compound, symmetry, case, method, remark, result, lab value
Sb2Te5, C2/m, n-type carriers, r²SCAN + spin-orbit coupling, "The undoped crystal's own electrons and holes change the coefficient by 10 μV/K or more up to 10¹⁹ per cm³ at 600 K and up to 10¹⁹ at 900 K, and the second set's often at heavier doping and lower temperature too. Those values hang on the gap, and on giving electrons and holes the same relaxation time. r2SCAN usually makes a gap too narrow. HSE06 gives these bands a gap of 0.49 eV", largest ratio of power factor to scattering time at room temperature 9.1 ×10¹⁰ W/(m K² s); largest ratio of power factor to scattering time at 600 K 27 ×10¹⁰ W/(m K² s), -
CsCa(N3)3·H2O, P-1, -, r2SCAN meta-GGA, -, m_h* at 17° from [1−10] 3.5 mₑ; m_h* at 15° from [101] 11 mₑ; m_h* at 15° from [11−1] 26 mₑ, -
La2Pt3Zn2, Cmcm, -, r2SCAN meta-GGA, -, ratio of absorption cross-section to particle volume for a small sphere suspended in water at wavelengths of 400 to 700 nm 16 μm²/μm³; ratio of absorption cross-section to particle volume for a small sphere suspended in water at wavelengths of 700 to 1350 nm 4.8 μm²/μm³, -
SrAt2 (strontium astatide), P-3m1, -, r²SCAN+rVV10, -, E_hull 0.0 meV atom⁻¹; crystal density 5.85 g/cc; formation energy with SOC -1.521 eV per atom, -
1T-ZrS2, P-3m1, P on S's site, r²SCAN+rVV10 with HSE06 band edges, -, FWHM at room temperature of the luminescence from electron capture by a centre of charge 0 0.38 eV, -
Sc3N, P63/mcm, -, r2SCAN meta-GGA, -, phonon-limited in-plane resistivity ρ_ab at room temperature 63.28 uOhm cm; phonon-induced electrical resistivity in the c direction at room temperature 31.44 uOhm cm; electron-phonon coupling constant λ 0.381; 300 K electron mean free path 2.857 nm, -
ordered Mg0.5Cd0.25Zn0.25O, P4/mmm, -, PBEsol+D3, -, calculated largest energy gap near the Fermi level 0.606 eV; calculated E_LUMO − E_HOMO 0.606 eV, -
CCl3F3Si, C2/m, pressure: 3 GPa, r²SCAN+D4, -, harmonic mean of the directional hole effective masses 2.006 mₑ, -
ordered Mg0.5Zn1.5IrSi, P3m1, -, r2SCAN meta-GGA, -, ε_2^inter(3 eV) 14; ε_2^inter(5 eV) 9.8, -
Sc4CuGa3, Pmm2, -, r2SCAN meta-GGA, -, average Bader charge of Sc 1.45 e; average Bader charge of Cu -1.49 e; average Bader charge of Ga -1.44 e, -
Ti4NbRu, C2/m, -, r2SCAN meta-GGA, "metallic, and in good metals electrons carry most of the heat", Pugh ratio (K/G) 2.58; compressional wave velocity 5.93 km/s; shear sound velocity 3.00 km/s; average sound speed v_avg 3.36 km/s; T_Debye 395 K; theoretical minimum κ_L 1.0 W m⁻¹ K⁻¹, -
3R-molybdenum(IV) selenide, -, carriers: electrons, "PBEsol, with HSE06's band energies", -, abs(S) at n_e = 10¹⁸ cm⁻³ (same model) 470 μV K⁻¹; electron density-of-states effective mass (HSE06) 1.40 mₑ, -
UMn2Ge2, I4/mmm, -, MS0, -, magnetic moment 1.22 μ_B/atom, "saturation moment per atom = 1.23 μB (single crystal, pulsed-field magnetisation along the easy c axis)"
InNbO4, C2/m, "O vacancy, site 4i at 0.13 0 0.99", DD-RSH-CAM, -, E(0/2+) - E_VBM 4.02 eV; E_CBM - E(0/2+) 2.47 eV; E(−/0) - E_VBM 4.64 eV; E_CBM - E(−/0) 1.86 eV, -
Cs2AgNbS4, Fddd, -, r²SCAN+rVV10, without LO-TO splitting, highest Γ-point phonon frequency 439 cm-1, -
Sr2Ag3AuGa4, P-4m2, -, r2SCAN meta-GGA, -, number of electrons in occupied 4d states per Ag atom 9.7; mean energy of the filled silver 4d states measured from the Fermi level -5.30 eV; number of electrons in occupied 5d states per Au atom 9.6; mean energy of the filled gold 5d states measured from the Fermi level -4.93 eV; number of electrons in occupied 4s states per Ga atom 1.5; mean energy of the filled gallium 4s states measured from the Fermi level -6.18 eV, -
half-Heusler LiCdAs, -, -, r2SCAN meta-GGA, -, dE_g/dP 66.7 meV/GPa; calculated change in band gap per unit volumetric strain -3.50 eV; calculated dE_g^dir/d ln V -3.50 eV; bulk modulus 52.5 GPa, -
Sr2Ti3O8, C2/m, -, r2SCAN meta-GGA, -, dE_g/dP 10.4 meV/GPa; calculated change in band gap per unit volumetric strain -1.36 eV; calculated dE_g^dir/d ln V -1.49 eV; bulk modulus 130 GPa, -
Mg3Cu2Ga4, C2/m, -, r2SCAN meta-GGA, -, ε_2^inter(0.5 eV) 78; ε_2^inter(0.75 eV) 64; ε_2^inter(1 eV) 50; ε_2^inter(1.25 eV) 30; ε_2^inter(1.5 eV) 22; ε_2^inter(2 eV) 24, -
Hf5Mn4Ir, P4/mmm, -, r2SCAN meta-GGA, -, mean atoms-in-molecules (AIM) basin volume for Hf 14.6 Å^3; mean atoms-in-molecules (AIM) basin volume for Mn 17.6 Å^3; mean atoms-in-molecules (AIM) basin volume for Ir 22.6 Å^3, -
wurtzite-derived Mg2SbN3, Cmc21, "antimony-on-nitrogen antisite, 8b site (0.16, 0.17, 0.39), in equilibrium with the compound's decomposition products", r²SCAN with HSE06 band edges, further charges may be stable, defect formation energy at the valence band maximum (q = +3) 0.86 eV; defect formation energy at the valence band maximum (q = +2) 1.66 eV; defect formation energy at the valence band maximum (q = +1) 2.89 eV; defect formation energy at the valence band maximum (q = 0) 4.46 eV; defect formation energy at the valence band maximum (q = -1) 7.85 eV; defect formation energy at the valence band maximum (q = -2) 10.56 eV, -
spinel Li2ZnMn3O8, -, -, r²SCAN+U, -, local magnetic moment on Mn 2.58 μB, "LiZn0.5Mn1.5O4 (alloy, spinel): ordered moment = 1.98 μB (powder, for Mn, 1.5 K, neutron diffraction)"
La12Co6Pb, Im-3, -, r2SCAN meta-GGA, -, atomic volume 28.1 A^3/atom, -
Ni2CoSi, P4/mmm, -, r2SCAN meta-GGA, "metallic, and in good metals electrons carry most of the heat", Pugh ratio (K/G) 1.81; compressional wave velocity 7.03 km/s; shear sound velocity 3.97 km/s; average sound speed v_avg 4.41 km/s; T_Debye 601 K; theoretical minimum κ_L 1.7 W m⁻¹ K⁻¹, -